First-principles data

crystal; symmetry; system; method; remark; result; experiment
BaCa3S4; P63/mmc; -; r²SCAN+rVV10 and r²SCAN; -; "αe 1.74; e⁻ polaron binding energy 72 meV; conduction-band polaron mass 0.80 m0; hole Fröhlich coupling constant 1.79; E_bind of the hole polaron 74 meV; effective mass of the hole polaron 0.84 m0"; -
Lu5Ta2N5; #139; -; DFT-r2SCAN; -; bulk modulus B0 184 GPa; -
Mg6Rh2Ag; P-3m1; -; DFT-r2SCAN; -; bulk modulus B0 77 GPa; -
2H-AgInO2; P63/mmc; holes; HSE06 + SOC; -; "thermopower at 300 K for a doping level of 1e+18 cm⁻³ 781 μV K⁻¹; thermopower at 300 K for a doping level of 1e+19 cm⁻³ 582 μV K⁻¹; thermopower at 300 K for a doping level of 1e+20 cm⁻³ 384 μV K⁻¹; thermopower at 300 K for a doping level of 1e+21 cm⁻³ 183 μV K⁻¹"; -
C17H16O4S2; #15; -; r²SCAN+rVV10 shifted to the HSE06 gap; -; "refractive index (589 nm, 48° from c) 1.60; refractive index along the b axis at 589 nm 2.03; refractive index at 589 nm in a direction 32° from the a axis 2.10"; -
Ba3(AsO4)2; R-3m; interstitial H; r²SCAN with HSE06 band edges; -; "(+/-) transition level above the valence band 4.27 eV; (+/-) transition level below the conduction band 2.01 eV"; -
InSe3; #1; electrons as charge carriers; r²SCAN + SOC; The undoped crystal's own electrons and holes change the coefficient by 10 μV/K or more up to 10¹⁸ per cm³ at 900 K, and the second set's often at heavier doping and lower temperature too. Those values hang on the gap, and on giving electrons and holes the same relaxation time. r2SCAN usually makes a gap too narrow. HSE06 gives these bands a gap of 1.40 eV; "thermopower at 600 K for a doping level of 1e+18 cm⁻³ -570 μV K⁻¹; thermopower at 600 K for a doping level of 1e+19 cm⁻³ -373 μV K⁻¹; thermopower at 600 K for a doping level of 1e+20 cm⁻³ -187 μV K⁻¹; thermopower at 600 K for a doping level of 1e+21 cm⁻³ -50 μV K⁻¹"; -
LaPd3/diamond (111) Schottky contact; -; -; DFT-r2SCAN; -; interface energy E_int 3.60 J/m^2; -
LaAgZnAl2; #119; -; DFT-r2SCAN; -; "absorption cross section per unit volume of a small sphere in water from 400 to 700 nm 18 μm²/μm³; absorption cross section per unit volume of a small sphere in water from 700 to 1350 nm 7.3 μm²/μm³"; -
Ca2Pd3AgSb4; P-4m2; -; DFT-r2SCAN; -; electronic density of states N(EF) with SO coupling 0.31 per eV per atom; -
MnFe3Sb2(PO4)6; P1; -; r²SCAN+U; -; "elastic tensor component C11 107 GPa; elastic tensor component C12 15.9 GPa; elastic tensor component C13 43.3 GPa; elastic tensor component C22 85.3 GPa; elastic tensor component C23 44.2 GPa; elastic tensor component C33 95.7 GPa"; -
W6Ni7 (10-11) surface; #166; 12.1 Å thick; r²SCAN+rVV10; -; electronic density of states near the Fermi level (within about 0.2 eV) 1.083 states/eV per atom; -
amorphous O-In-Ga-Zn (14.3 at.% In, 14.3 at.% Ga and 14.3 at.% Zn, balance O); -; Pt substitutional on In, arithmetic mean over sites; DFT-HSE06; "this method missed its lab check; a learned potential made the glass"; "Et − EV, vertical transition -3 → -2 1.83 eV; vertical transition level (-3 → -2), depth below the conduction band minimum 0.89 eV"; -
CaLaAuIn; #216; -; DFT-r2SCAN; metallic, and in good metals electrons carry most of the heat; "electron thermal conductivity ke at 300 K (WF law) 14 W m⁻¹ K⁻¹; ratio of bulk modulus to shear modulus 3.12; P-wave velocity VP 3.23 km s⁻¹; shear sound velocity 1.53 km s⁻¹; mean sound speed 1.72 km s⁻¹; Debye temp. 170 K; minimum lattice contribution to the thermal conductivity 0.38 W m⁻¹ K⁻¹"; -
TiCl3; #12; -; r²SCAN+U+rVV10 shifted to the HSE06 gap; -; "refractive index extrapolated to infinite wavelength 1.93; ε_inf 3.72; refractive index at a wavelength of 589 nm 2.00; optical anisotropy Δn in the long-wavelength limit 0.139; Δn(589 nm) 0.188; photon energy at which the direct absorption coefficient reaches 1 μm⁻¹ 2.71 eV"; TiCl3 (P63/mcm): refractive index = 1.85 (at 700 nm, optical interference during film growth)
Dy2B4C; #71; -; DFT-r2SCAN; -; "electric field gradient Vzz at C -2.01 ×10²¹ V/m²; ηQ(C) 0.73"; -